Compound	Space group	Case	Theory	Remark	Result	observed
half-Heusler ZrIrAs	-	-	PBEsol, fully quasi-harmonic	-	fully quasi-harmonic average linear thermal expansivity at 300 K using the PBEsol functional 7.1 ppm/°C	-
CaZnAl2	Cmcm, #63	-	r2SCAN, for the best-conducting or the mean polarisation	-	energy of the lowest-lying plasmon mode for the most conducting or the mean polarization 13.53 eV	-
body-centered tetragonal In	-	+0.5% biaxial strain in the (110) plane	DFT (r2SCAN)	-	V/N 26.3 Å3/atom	unstrained In (I4/mmm): volume 25.49 Å³/atom (diffraction)
AgCO2	P21/c, #14	-	hybrid DFT (HSE06)	-	theoretical E_gap 3.99 eV	-
KMnTe2	I-4m2, #119	-	DFT-PBE	-	D_calc 4.31 g/cc; formation energy ΔEcp relative to the most competing phases 118 meV atom⁻¹; energy of cohesion 2.85 eV/atom; electronic DOS g(EF) 0.40 per eV per atom	-
Mn2Cd2AsPI2	P3m1, #156	1 + 1 superlattice	MACE-MPA-0 (machine-learned potential)	-	V/N 25.0 Å3/atom	-
zinc-blende CdS	-	-	MACE-MPA-0 (machine-learned potential)	-	bulk modulus B 51 GPa	CdS (P63mc): bulk modulus 62 GPa
LaFe2Co2	I4/mmm, #139	-	DFT-PBE	-	ΔEf 0.02 eV/atom	-
gray antimony (Sb)	-	-1% biaxial strain in the (0001) plane	DFT-PBEsol	-	strain perpendicular to the (0001) plane 1.081 %	-
SrO	P4/nmm	-	rigid-ion Morse (force field)	doubtful: it relaxed to a cell whose proportions differ from the given one's by over 8%	relative energy vs. the P63/mmc polymorph 49.43 meV atom⁻¹	-
InSiI5	P2/c, #13	-	r2SCAN+rVV10	-	net spin moment 0.00 μB per atom	-
CaCu2S2	P-3m1	-	DFT (r2SCAN)	-	D_calc 4.49 g/cc; formation energy ΔEcp relative to the most competing phases 17 meV atom⁻¹; energy of cohesion 4.26 eV/atom	-
wurtzite AlAs	P63mc	-	HSE06@PBE	-	theoretical Eg^dir 2.404 eV	AlAs (zincblende, F-43m): smallest direct gap 3.03 eV (300 K, excitonic gap, high impurity content, photoluminescence)
α-Sn	Fd-3m	-1% uniaxial strain along [111]	revPBE+SOC	-	density of states within about 0.2 eV of the Fermi energy 0.062 states/eV per atom	-
Pd2RhSe6	P-31m	-	DFT (r2SCAN)	-	D_calc 7.17 g/cc; formation energy ΔEcp relative to the most competing phases 14 meV atom⁻¹; energy of cohesion 3.58 eV/atom; electronic DOS g(EF) 0.23 per eV per atom	-
CsGeF3	R3m	-	DFT (r2SCAN)	-	V/N 21.3 Å3/atom	-